Computed values

* Ba2ScVO6 (space group Fm-3m): HSE06 hybrid DFT cell volume per atom 12.9 Å³ per atom
* Pb2V2O5(SeO3)2 (space group P-1): r2SCAN+D4 cell volume per atom 14.0 Å³ per atom [experiment: volume 14.04 Å³/atom (293 K, diffraction)]
* ordered K3.5Na0.5ZnO3 (space group P-1): r2SCAN meta-GGA cell volume per atom 18.6 Å³ per atom
* CuSCN (space group Pbca): DFT (PBEsol) cell volume per atom 15.8 Å³ per atom [experiment: volume 16.53 Å³/atom (diffraction)]
* blue vitriol (CuSO4·5H2O): vdW-DF2 cell volume per atom 9.2 Å³ per atom [experiment: volume 8.72 Å³/atom (diffraction)]
* Ti6MoIr5 (space group Cmmm): r2SCAN meta-GGA cell volume per atom 14.9 Å³ per atom
* Mg4Cd3O7 (space group I4/mmm): DFT (PBEsol) cell volume per atom 11.2 Å³ per atom
* Sr3Ga2Al2 (space group C2/m): r2SCAN meta-GGA cell volume per atom 29.9 Å³ per atom